Sc4 Se8 Y3 [R-3m] by r²SCAN, from the optical spectrum => plasma energy of the free electrons 4.04 eV
Ir2 Ni2 Os1 [C2/m] by r²SCAN, from the optical spectrum => plasma energy of the free electrons 4.64 eV
Cu1 Ge1 Si3 Zr2 [Cmcm] by r²SCAN, from the optical spectrum => plasma energy of the free electrons 3.48 eV
Hf1 N1 [P63/mmc] by r²SCAN, from the optical spectrum => plasma energy of the free electrons 2.55 eV; vs measured: Hf1 N1 (Fm-3m): plasma energy = 8.09 eV (film, 295 K, Drude-Lorentz fit to published optical spectra)